{"compound": "CaPdAuSi2", "space_group": "I-4m2", "method": "r2SCAN", "color coordinate L*": 76, "a*": 4, "b* value": 10, "colour coordinate C* (CIELAB)": 11}
{"compound": "BrCl2K", "space_group": "R-3m", "method": "r2SCAN", "lowest ω_opt(Γ) (< 0 if imaginary) [cm^-1]": 57.96, "average electronic part of the relative permittivity": 3.192, "isotropically averaged refractive index n(λ → ∞)": 1.787, "ne − no": 0.610}
{"compound": "Ca3Pt2Zn", "space_group": "Pnma", "method": "r2SCAN", "ħω_p [eV]": 2.78, "Fermi velocity vF (rms) [×10⁵ m/s]": 4.30, "figure of merit ρ0λ [×10⁻¹⁶ Ω m²]": 28.9, "ωp,min [eV]": 2.57, "largest principal plasma frequency [eV]": 3.11, "ρλ product along the best axis [×10⁻¹⁶ Ω m²]": 22.9}
{"compound": "CoGa5Rh4", "space_group": "P4/mmm", "method": "r2SCAN", "total magnetic moment per atom [Bohr magnetons per atom]": 0.11}
{"compound": "As3CsMg2Zn2", "space_group": "Pmmm", "method": "HSE06", "theoretical band gap Eg [eV]": 1.43}
{"compound": "γ-O7Si2Y2", "system": "(011) slab, terminated by YO over O", "method": "r2SCAN", "occupied surface-state energy relative to the VBM [eV]": 0.43, "lowest empty surface level below the bottom of the conduction band [eV]": 0.46, "isotropic surface stress f (tensile positive) [N/m]": 1.1}
{"compound": "inverse spinel Co2O4Ti", "space_group": "Imma", "method": "r2SCAN", "remark": "not the ground state", "maximum local spin moment [μ_B]": 2.632, "experiment": "Co2O4Ti (alloy, Fd-3m): ordered moment 2.11 μB (for Co, 1.6 K, neutron powder diffraction)"}
{"compound": "double perovskite Ca2MgO6W", "system": "T = 600 K", "method": "r2SCAN", "100 × F_cubic/F_harmonic at classical thermal displacements": 21, "percentage of the inverse lifetime of heat-carrying phonons due to four-phonon collisions": 12, "off-diagonal contribution to lattice thermal conductivity in percent": 26}
{"compound": "Y3SbS", "space_group": "Cmcm", "method": "r²SCAN+rVV10", "magnetic polarization J [T]": 0.043, "spin polarization at the Fermi level [%]": 24}
{"compound": "Al3S6Y", "space_group": "C2/c", "method": "r²SCAN+rVV10", "ρ [g cm⁻³]": 2.98, "signed distance to the hull of all other phases (positive above) [meV atom⁻¹]": 27, "atomisation energy per atom [eV/atom]": 4.94}
{"compound": "Cr2FeO4", "space_group": "Cmcm", "method": "r²SCAN+U", "bulk modulus [GPa]": 210, "experiment": "Cr2FeO4 (Fd-3m): bulk modulus 203.7 GPa (298 K, adiabatic)"}
{"compound": "CdCN2", "space_group": "R-3m", "method": "AFQMC", "atomisation energy per atom [eV/atom]": 4.521}
{"compound": "EuPbTe2", "space_group": "P4/mmm", "method": "r²SCAN+rVV10", "5s orbital population per Te atom (occupied states)": 1.7, "occupied Te 5s band center relative to the valence band maximum [eV]": -11.65, "5p orbital population per Te atom (occupied states)": 4.5, "occupied Te 5p band center relative to the valence band maximum [eV]": -3.04}
{"compound": "InSnF3", "space_group": "Cm", "method": "r²SCAN and r²SCAN+rVV10", "remark": "signs depend on the cell's orientation", "r21 [pm/V]": -3.75, "r33 [pm/V]": 3.25, "r53 [pm/V]": -2.53, "r51 [pm/V]": -1.90}
{"compound": "AlTa4W5", "space_group": "P4/mmm", "system": "+0.5% equibiaxial strain in (001)", "method": "SevenNet-0 (machine-learned potential)", "lowest ω_opt(Γ) (< 0 if imaginary) [cm^-1]": 40.72}
{"compound": "C18H12O14Y2", "space_group": "P-1", "method": "r²SCAN+rVV10 shifted to the HSE06 gap", "refractive index at 589 nm in a direction 28° from the b axis": 1.67, "real part of the refractive index at 589 nm with the electric field 25° off the a axis": 1.72, "index of refraction at 589 nm for light polarized 42° from the c-axis": 1.90}
{"compound": "C24H22Cl2N4O6", "space_group": "P-1", "method": "r²SCAN+rVV10", "effective electron mass at 17° to the b* axis [m₀]": 14}
{"compound": "La3GdZr4O14", "space_group": "R-3m", "method": "r2SCAN", "ΔE_hull [meV atom⁻¹]": 6, "atomisation energy per atom [eV/atom]": 7.35, "ρ [g cm⁻³]": 6.21}
{"compound": "Si2TiZr2", "space_group": "P4/mbm", "system": "with the lattice vectors of TiTa2Si2", "method": "r2SCAN", "electron-phonon resistivity at 300 K [μΩ-cm]": 33.2}
{"compound": "As3Ba5", "space_group": "C2/m", "method": "r²SCAN+rVV10", "formation enthalpy [eV/atom]": -1.23}
{"compound": "Pt2SeS3", "space_group": "C2/m", "method": "r²SCAN+rVV10", "mean atomic volume [Å^3/atom]": 20.7}
{"compound": "SnGe8Si3", "space_group": "Pmm2", "method": "GFN1-xTB (tight binding)", "remark": "without LO-TO splitting", "highest optical phonon frequency at Γ [cm^-1]": 420}
{"compound": "Cd4HgSe6Zn", "space_group": "P3m1", "method": "PBEsol", "theoretical electronic gap between occupied and empty levels [eV]": 0.107}
{"compound": "SrAg2", "space_group": "Imma", "system": "(001) surface, ending in Sr over 2 Ag", "method": "r2SCAN", "E_vac − EF [eV]": 2.41}
{"compound": "Au3Mg4Pd2", "space_group": "C2/m", "method": "r2SCAN", "shear modulus [GPa]": 39.0, "elastic modulus (E) [GPa]": 104, "Poisson's ratio": 0.34, "ρ [g cm⁻³]": 9.99, "bulk modulus [GPa]": 106, "Ranganathan–Ostoja-Starzewski anisotropy index": 1.7}
{"compound": "P42/nmc Nb4O5(100) on Fm-3m NaCl(100), fit 2", "method": "r²SCAN+rVV10", "closest atomic contact across the interface [Å]": 2.28, "interfacial dipole [eV]": 0.494}
{"compound": "amorphous Zr0.3333O0.6667", "system": "calcium interstitial (Ca_i), mean across sites", "method": "HSE06", "remark": "this method failed its lab check; a learned potential made the glass; the carrier often lies away from the defect", "charge-state transition level (2+/1+) referenced to the VBM [eV]": 4.34, "charge-state transition level (2+/1+) under the CBM [eV]": 0.87, "charge-state transition level (1+/0) referenced to the VBM [eV]": 4.54, "charge-state transition level (1+/0) under the CBM [eV]": 0.67}
{"compound": "Rb2Se3Tl2", "space_group": "C2/m", "method": "r²SCAN+rVV10", "mean atomic volume [Å^3/atom]": 38.0}
{"compound": "GeRb2Se4Zn", "space_group": "I-42m", "system": "-3% equibiaxial strain in (100)", "method": "PBEsol", "lowest ω_opt(Γ) (< 0 if imaginary) [cm^-1]": 47.31, "average electronic part of the relative permittivity": 5.936, "isotropically averaged refractive index n(λ → ∞)": 2.437}
{"compound": "Al2PtRh", "space_group": "Fm-3m", "system": "with the lattice vectors of RhNiAl2", "method": "HSE06", "DOS near EF (about ±0.2 eV) [states/eV per atom]": 0.476, "mean Fermi velocity ⟨vF⟩ [10⁵ m/s]": 6.588}
{"compound": "Al2MgO6Sn", "space_group": "R3", "method": "r2SCAN", "Fröhlich polaron constant α of conduction electrons": 1.58, "Eb (electron polaron) [meV]": 145, "electron polaron effective mass [m₀]": 0.55, "mean longitudinal optical phonon energy [meV]": 90}
{"compound": "La4Ni3O10", "space_group": "Cmce", "method": "rev-vdW-DF2", "remark": "in its own antiferromagnetic order", "total magnetic moment per atom [Bohr magnetons per atom]": 0.00}